| formula | symmetry | observed | functional | remark | formation energy per atom [eV atom⁻¹] |
|---|---|---|---|---|---|
| MoCo | Pmma, #51 | - | WC | doubtful: it includes the strain energy of another functional's geometry | -0.02 |
| SnCdSeTe | Pmc2₁, #26 | - | rVV10 | - | -0.35 |
| Tl₂CeU₂Se₆ | C2/m, #12 | - | r2SCAN+rVV10 | - | -1.41 |
| La₂PTe | R3̄m, #166 | - | SevenNet-l3i5 (machine-learned potential) | - | -1.68 |
| Zr2Al3 | P4/m | Zr2Al3 (orthorhombic Zr2Al3 type (oF40), Fdd2): formation enthalpy = -298 kJ/mol (298 K, solution calorimetry in liquid Al) | r2SCAN | - | -0.52 |
| Cu₂HgSnTe₂Se₂ | C2, #5 | - | r2SCAN+rVV10 | - | -0.23 |
| MnOs2O6 | Pbcn | - | r2SCAN+U | - | -1.42 |
| CaGa₂Te₄ | Cccm, #66 | - | r2SCAN | - | -0.81 |
| Ba₂CuF₆ | Cmce, #64 | - | r2SCAN+U+rVV10 | - | -3.48 |
| Cs2LiCmAt6 | Fm-3m | - | r2SCAN+rVV10 | - | -1.38 |
| CsTiO₆Br | P312, #149 | - | PBEsol | - | -1.20 |
| NiPt2B | Pnma | - | r2SCAN | - | -0.21 |
| C₆H₁₈B₃Cl₆N₃Si₃ | R3c, #161 | - | rVV10 | - | -0.62 |
| YAlTa₂O₈ | I4̄, #82 | - | PBEsol | - | -3.10 |
| Ni₉N | R3, #146 | - | r2SCAN | - | 0.05 |
| La₂CuZnSi₂ | P6̄m2, #187 | - | SevenNet-l3i5 (machine-learned potential) | - | -0.65 |